Task: estimate the PBEsol result for MoNiAl2 in Fm-3m.
Answer: minimum optical phonon frequency ω$_{min}$ at the Γ point (imaginary modes negative) 183.5 cm⁻¹, mean linear thermal expansivity at 300 K 10.95 ppm/K, mode-averaged Grüneisen parameter at T = 300 K 1.939, isobaric heat capacity C$_p$ at T = 300 K 93.52 J/(mol K) and entropy (298.15 K) 112.16 J/(mol K)

Q: What does PET-OMAD-S (machine-learned potential) give for Ca3NSb in Pm-3m?
A: The minimum optical phonon frequency ω$_{min}$ at the Γ point (imaginary modes negative) is 116.1 cm⁻¹, the mean linear thermal expansivity at 300 K is 12.71 ppm/K, the mode-averaged Grüneisen parameter at T = 300 K is 1.346, the isobaric heat capacity C$_p$ at T = 300 K is 114.90 J/(mol K) and the entropy (298.15 K) is 151.60 J/(mol K).

Q: What does PET-OMAD-S (machine-learned potential) give for Cd2MgS3 in Imm2?
A: The minimum optical phonon frequency ω$_{min}$ at the Γ point (imaginary modes negative) is 51.33 cm⁻¹, the mean linear thermal expansivity at 300 K is 3.812 ppm/K, the mode-averaged Grüneisen parameter at T = 300 K is 0.423, the isobaric heat capacity C$_p$ at T = 300 K is 136.86 J/(mol K) and the entropy (298.15 K) is 199.08 J/(mol K).

Task: estimate the PET-OMAD-S (machine-learned potential) result for PtTiSi in Pnma.
Answer: minimum optical phonon frequency ω$_{min}$ at the Γ point (imaginary modes negative) 78.77 cm⁻¹, mean linear thermal expansivity at 300 K 8.734 ppm/K, mode-averaged Grüneisen parameter at T = 300 K 1.933, isobaric heat capacity C$_p$ at T = 300 K 67.56 J/(mol K) and entropy (298.15 K) 82.35 J/(mol K)

Task: estimate the PET-OMAD-S (machine-learned potential) result for Ca$_2$PI in R$\bar{3}$m.
Answer: minimum optical phonon frequency ω$_{min}$ at the Γ point (imaginary modes negative) 68.02 cm⁻¹, mean linear thermal expansivity at 300 K 23.26 ppm/K, CTE perpendicular to c at 300 K 10.19 ppm/K, linear expansion coefficient α$_{∥c}$ at 300 K 49.38 ppm/K, mode-averaged Grüneisen parameter at T = 300 K 1.695 and isobaric heat capacity C$_p$ at T = 300 K 97.80 J/(mol K)

Q: What does PET-OMAD-S (machine-learned potential) give for YTlTe$_2$ in R$\bar{3}$m?
A: The minimum optical phonon frequency ω$_{min}$ at the Γ point (imaginary modes negative) is 45.01 cm⁻¹, the mean linear thermal expansivity at 300 K is 19.74 ppm/K, the CTE perpendicular to c at 300 K is 25.56 ppm/K, the linear expansion coefficient α$_{∥c}$ at 300 K is 8.107 ppm/K, the mode-averaged Grüneisen parameter at T = 300 K is 1.681 and the isobaric heat capacity C$_p$ at T = 300 K is 100.92 J/(mol K).

Q: What does PET-OMAD-S (machine-learned potential) give for AlRu in P6$_3$/mmc?
A: The minimum optical phonon frequency ω$_{min}$ at the Γ point (imaginary modes negative) is 89.10 cm⁻¹, the mean linear thermal expansivity at 300 K is 8.549 ppm/K, the CTE perpendicular to c at 300 K is 7.253 ppm/K, the linear expansion coefficient α$_{∥c}$ at 300 K is 11.14 ppm/K, the mode-averaged Grüneisen parameter at T = 300 K is 1.653 and the isobaric heat capacity C$_p$ at T = 300 K is 45.80 J/(mol K).

Task: estimate the PET-OMAD-S (machine-learned potential) result for MgCdS2 in R3m.
Answer: minimum optical phonon frequency ω$_{min}$ at the Γ point (imaginary modes negative) 57.52 cm⁻¹, mean linear thermal expansivity at 300 K 5.055 ppm/K, mode-averaged Grüneisen parameter at T = 300 K 0.553, isobaric heat capacity C$_p$ at T = 300 K 90.68 J/(mol K) and entropy (298.15 K) 124.52 J/(mol K)

Task: estimate the PBEsol result for Heusler InAu$_2$Ti.
Answer: minimum optical phonon frequency ω$_{min}$ at the Γ point (imaginary modes negative) 84.07 cm⁻¹, mean linear thermal expansivity at 300 K 14.74 ppm/K, mode-averaged Grüneisen parameter at T = 300 K 2.752, isobaric heat capacity C$_p$ at T = 300 K 102.24 J/(mol K) and entropy (298.15 K) 188.84 J/(mol K)

Q: What does PBEsol give for NbP$_2$ in C2/m?
A: The minimum optical phonon frequency ω$_{min}$ at the Γ point (imaginary modes negative) is 166.1 cm⁻¹, the mean linear thermal expansivity at 300 K is 5.191 ppm/K, the mode-averaged Grüneisen parameter at T = 300 K is 1.132, the isobaric heat capacity C$_p$ at T = 300 K is 64.23 J/(mol K) and the entropy (298.15 K) is 62.55 J/(mol K).

Task: estimate the PET-OMAD-S (machine-learned potential) result for Heusler AlCu$_2$Hf.
Answer: minimum optical phonon frequency ω$_{min}$ at the Γ point (imaginary modes negative) 132.2 cm⁻¹, mean linear thermal expansivity at 300 K 12.48 ppm/K, mode-averaged Grüneisen parameter at T = 300 K 1.847, isobaric heat capacity C$_p$ at T = 300 K 96.08 J/(mol K) and entropy (298.15 K) 140.20 J/(mol K)

Q: What does PBEsol give for tetragonal TiPbO$_3$ in P4mm (at p = 5 GPa)?
A: The minimum optical phonon frequency ω$_{min}$ at the Γ point (imaginary modes negative) is 60.90 cm⁻¹, the mean linear thermal expansivity at 300 K is 2.058 ppm/K, the mode-averaged Grüneisen parameter at T = 300 K is 0.309, the isobaric heat capacity C$_p$ at T = 300 K is 101.35 J/(mol K) and the entropy (298.15 K) is 123.20 J/(mol K).
Experiment gives TiPbO3 (distorted CaTiO3 type, P4mm) at ambient pressure a standard entropy of 26.75 cal/(mol K) (298 K). Experiment gives TiPbO3 (macedonite, P4mm) at ambient pressure a heat capacity of 104.4 J/(mol K) (298.15 K). Experiment gives TiPbO3 (P4mm) at ambient pressure a linear thermal expansion coefficient of -6.63 10⁻⁶/K (298 to 763 K, mean coefficient of the unit-cell volume).

Task: estimate the PET-OMAD-S (machine-learned potential) result for NbTaC$_2$ in R$\bar{3}$m.
Answer: minimum optical phonon frequency ω$_{min}$ at the Γ point (imaginary modes negative) 97.62 cm⁻¹, mean linear thermal expansivity at 300 K 6.896 ppm/K, CTE perpendicular to c at 300 K 7.928 ppm/K, linear expansion coefficient α$_{∥c}$ at 300 K 4.832 ppm/K, mode-averaged Grüneisen parameter at T = 300 K 2.127 and isobaric heat capacity C$_p$ at T = 300 K 75.64 J/(mol K)

Task: estimate the PET-OMAD-S (machine-learned potential) result for Al$_2$InPAs$_2$ in I$\bar{4}$m2.
Answer: minimum optical phonon frequency ω$_{min}$ at the Γ point (imaginary modes negative) 57.99 cm⁻¹, mean linear thermal expansivity at 300 K 3.535 ppm/K, mode-averaged Grüneisen parameter at T = 300 K 0.454, isobaric heat capacity C$_p$ at T = 300 K 134.28 J/(mol K) and entropy (298.15 K) 179.46 J/(mol K)

Task: estimate the PBEsol result for TiNiSb in F-43m.
Answer: minimum optical phonon frequency ω$_{min}$ at the Γ point (imaginary modes negative) 214.0 cm⁻¹, mean linear thermal expansivity at 300 K 9.701 ppm/K, mode-averaged Grüneisen parameter at T = 300 K 1.714, isobaric heat capacity C$_p$ at T = 300 K 73.47 J/(mol K) and entropy (298.15 K) 97.44 J/(mol K)

Q: What does PBEsol give for alpha-Ga$_2$O$_3$?
A: The minimum optical phonon frequency ω$_{min}$ at the Γ point (imaginary modes negative) is 150.9 cm⁻¹, the mean linear thermal expansivity at 300 K is 6.999 ppm/K, the mode-averaged Grüneisen parameter at T = 300 K is 1.424, the isobaric heat capacity C$_p$ at T = 300 K is 94.90 J/(mol K) and the entropy (298.15 K) is 84.20 J/(mol K).
When Ga2O3 (R-3c) is measured, the linear thermal expansion coefficient is 11 10⁻⁶/K (α (corundum), powder, along c). When Ga2O3 (β, C2/m) is measured, the heat capacity is 92.05 J/(mol K) (300.79 K, corrected for impurities) and the standard entropy is 20.31 cal/(mol K) (298 K).

Q: What does PET-OMAD-S (machine-learned potential) give for CaCd2Sb2 in P-3m1?
A: The minimum optical phonon frequency ω$_{min}$ at the Γ point (imaginary modes negative) is 44.37 cm⁻¹, the mean linear thermal expansivity at 300 K is 20.03 ppm/K, the CTE perpendicular to c at 300 K is 19.32 ppm/K, the linear expansion coefficient α$_{∥c}$ at 300 K is 21.46 ppm/K, the mode-averaged Grüneisen parameter at T = 300 K is 1.776 and the isobaric heat capacity C$_p$ at T = 300 K is 125.60 J/(mol K).

Task: estimate the PET-OMAD-S (machine-learned potential) result for Ga3Ni2 in P-3m1.
Answer: minimum optical phonon frequency ω$_{min}$ at the Γ point (imaginary modes negative) 119.5 cm⁻¹, mean linear thermal expansivity at 300 K 14.99 ppm/K, CTE perpendicular to c at 300 K 16.10 ppm/K, linear expansion coefficient α$_{∥c}$ at 300 K 12.79 ppm/K, mode-averaged Grüneisen parameter at T = 300 K 1.999 and isobaric heat capacity C$_p$ at T = 300 K 120.55 J/(mol K)

Task: estimate the PET-OMAD-S (machine-learned potential) result for ZrSiS in P4/nmm.
Answer: minimum optical phonon frequency ω$_{min}$ at the Γ point (imaginary modes negative) 129.7 cm⁻¹, mean linear thermal expansivity at 300 K 7.582 ppm/K, CTE perpendicular to c at 300 K 9.088 ppm/K, linear expansion coefficient α$_{∥c}$ at 300 K 4.571 ppm/K, mode-averaged Grüneisen parameter at T = 300 K 1.331 and isobaric heat capacity C$_p$ at T = 300 K 66.51 J/(mol K)

Q: What does PBEsol give for BiNaS$_2$ in R$\bar{3}$m?
A: The minimum optical phonon frequency ω$_{min}$ at the Γ point (imaginary modes negative) is 92.33 cm⁻¹, the mean linear thermal expansivity at 300 K is 20.60 ppm/K, the CTE perpendicular to c at 300 K is 17.90 ppm/K, the linear expansion coefficient α$_{∥c}$ at 300 K is 25.99 ppm/K, the mode-averaged Grüneisen parameter at T = 300 K is 1.584 and the isobaric heat capacity C$_p$ at T = 300 K is 97.80 J/(mol K).

Q: What does PBEsol give for pyrite-type RuS$_2$ in Pa$\bar{3}$?
A: The minimum optical phonon frequency ω$_{min}$ at the Γ point (imaginary modes negative) is 178.8 cm⁻¹, the mean linear thermal expansivity at 300 K is 5.951 ppm/K, the mode-averaged Grüneisen parameter at T = 300 K is 1.494, the isobaric heat capacity C$_p$ at T = 300 K is 62.19 J/(mol K) and the entropy (298.15 K) is 55.77 J/(mol K).
Experimentally, RuS2 (Pa-3) has a heat capacity of 62.2 J/(mol K) (pyrite type, 298 K) and a standard entropy of 56.04 J/(mol K) (powder, 298.15 K, adiabatic calorimetry).

Task: estimate the PBEsol result for L12 Pt3Sn in Pm-3m.
Answer: minimum optical phonon frequency ω$_{min}$ at the Γ point (imaginary modes negative) 91.09 cm⁻¹, mean linear thermal expansivity at 300 K 11.56 ppm/K, mode-averaged Grüneisen parameter at T = 300 K 3.177, isobaric heat capacity C$_p$ at T = 300 K 101.28 J/(mol K) and entropy (298.15 K) 173.92 J/(mol K)

Q: What does PET-OMAD-S (machine-learned potential) give for layered LiCoO2 in R-3m?
A: The minimum optical phonon frequency ω$_{min}$ at the Γ point (imaginary modes negative) is 245.7 cm⁻¹, the mean linear thermal expansivity at 300 K is 12.67 ppm/K, the CTE perpendicular to c at 300 K is 9.526 ppm/K, the linear expansion coefficient α$_{∥c}$ at 300 K is 18.95 ppm/K, the mode-averaged Grüneisen parameter at T = 300 K is 1.501 and the isobaric heat capacity C$_p$ at T = 300 K is 73.48 J/(mol K).
In experiments on it, the linear thermal expansion coefficient is 13 10⁻⁶/K (polycrystal, 95% dense, 323 to 673 K, dilatometry) and the heat capacity is 71.56 J/(mol K) (298.15 K, adiabatic calorimetry).

Q: What does PBEsol give for Al$_3$Ag in I4/mmm?
A: The minimum optical phonon frequency ω$_{min}$ at the Γ point (imaginary modes negative) is 108.3 cm⁻¹, the mean linear thermal expansivity at 300 K is 21.60 ppm/K, the CTE perpendicular to c at 300 K is 22.74 ppm/K, the linear expansion coefficient α$_{∥c}$ at 300 K is 19.31 ppm/K, the mode-averaged Grüneisen parameter at T = 300 K is 2.492 and the isobaric heat capacity C$_p$ at T = 300 K is 98.84 J/(mol K).

Task: estimate the PET-OMAD-S (machine-learned potential) result for fluorite-type LuH2 in Fm-3m.
Answer: minimum optical phonon frequency ω$_{min}$ at the Γ point (imaginary modes negative) 995.5 cm⁻¹, mean linear thermal expansivity at 300 K -0.088 ppm/K, mode-averaged Grüneisen parameter at T = 300 K -0.017, isobaric heat capacity C$_p$ at T = 300 K 30.72 J/(mol K) and entropy (298.15 K) 40.02 J/(mol K)

Task: estimate the PET-OMAD-S (machine-learned potential) result for hcp Tc in P6$_3$/mmc.
Answer: minimum optical phonon frequency ω$_{min}$ at the Γ point (imaginary modes negative) 129.4 cm⁻¹, mean linear thermal expansivity at 300 K 8.310 ppm/K, CTE perpendicular to c at 300 K 8.945 ppm/K, linear expansion coefficient α$_{∥c}$ at 300 K 7.039 ppm/K, mode-averaged Grüneisen parameter at T = 300 K 2.452 and isobaric heat capacity C$_p$ at T = 300 K 24.07 J/(mol K)
When it is measured, the linear thermal expansion coefficient is 8.06 10⁻⁶/K (hcp), the linear thermal expansion coefficient is 7.06 10⁻⁶/K (hcp, along c) and the heat capacity is 23.8 J/(mol K) (hcp).

Q: What does PET-OMAD-S (machine-learned potential) give for MoAlB MAB phase in Cmcm?
A: The minimum optical phonon frequency ω$_{min}$ at the Γ point (imaginary modes negative) is 180.3 cm⁻¹, the mean linear thermal expansivity at 300 K is 7.237 ppm/K, the mode-averaged Grüneisen parameter at T = 300 K is 1.555, the isobaric heat capacity C$_p$ at T = 300 K is 58.32 J/(mol K) and the entropy (298.15 K) is 52.02 J/(mol K).
When it is measured, the linear thermal expansion coefficient is 9.5 10⁻⁶/K (polycrystal, 298 to 1573 K, push-rod dilatometry) and the standard entropy is 53.31 J/(mol K) (layered orthorhombic MoAlB, ceramic, 298 K, relaxation calorimetry).

Q: What does PBEsol give for GaScN$_2$ in R$\bar{3}$m?
A: The minimum optical phonon frequency ω$_{min}$ at the Γ point (imaginary modes negative) is 134.7 cm⁻¹, the mean linear thermal expansivity at 300 K is 9.786 ppm/K, the CTE perpendicular to c at 300 K is 9.351 ppm/K, the linear expansion coefficient α$_{∥c}$ at 300 K is 10.66 ppm/K, the mode-averaged Grüneisen parameter at T = 300 K is 2.053 and the isobaric heat capacity C$_p$ at T = 300 K is 79.12 J/(mol K).

Task: estimate the PET-OMAD-S (machine-learned potential) result for cubic NiAs$_2$.
Answer: minimum optical phonon frequency ω$_{min}$ at the Γ point (imaginary modes negative) 96.89 cm⁻¹, mean linear thermal expansivity at 300 K 8.789 ppm/K, mode-averaged Grüneisen parameter at T = 300 K 1.311, isobaric heat capacity C$_p$ at T = 300 K 70.05 J/(mol K) and entropy (298.15 K) 89.10 J/(mol K)

Q: What does PET-OMAD-S (machine-learned potential) give for C40 NbSi2 in P6422?
A: The minimum optical phonon frequency ω$_{min}$ at the Γ point (imaginary modes negative) is 149.3 cm⁻¹, the mean linear thermal expansivity at 300 K is 8.224 ppm/K, the mode-averaged Grüneisen parameter at T = 300 K is 1.566, the isobaric heat capacity C$_p$ at T = 300 K is 66.27 J/(mol K) and the entropy (298.15 K) is 66.99 J/(mol K).
In experiments on it, the linear thermal expansion coefficient is 8.4 10⁻⁶/K (298 K), the heat capacity is 64.6 J/(mol K) (298.15 K) and the standard entropy is 69.9 J/(mol K) (hexagonal, 298 K).

Q: What does PET-OMAD-S (machine-learned potential) give for Al$_2$RhNi in P4/mmm?
A: The minimum optical phonon frequency ω$_{min}$ at the Γ point (imaginary modes negative) is 152.7 cm⁻¹, the mean linear thermal expansivity at 300 K is 11.62 ppm/K, the mode-averaged Grüneisen parameter at T = 300 K is 2.020, the isobaric heat capacity C$_p$ at T = 300 K is 91.36 J/(mol K) and the entropy (298.15 K) is 104.52 J/(mol K).

Q: What does PET-OMAD-S (machine-learned potential) give for PdHfSi in Pnma?
A: The minimum optical phonon frequency ω$_{min}$ at the Γ point (imaginary modes negative) is 104.3 cm⁻¹, the mean linear thermal expansivity at 300 K is 8.885 ppm/K, the mode-averaged Grüneisen parameter at T = 300 K is 1.843, the isobaric heat capacity C$_p$ at T = 300 K is 69.21 J/(mol K) and the entropy (298.15 K) is 91.05 J/(mol K).